Values from experiment

- MgCr2O4 (H1_1 (spinel type), Fd-3m, 56 atoms per cell, diffraction): volume of the unit cell (measured) 575.9 Å³
- LiH2ClO (Cmcm, 40 atoms per cell, 173 K, diffraction): volume of the unit cell (measured) 450.4 Å³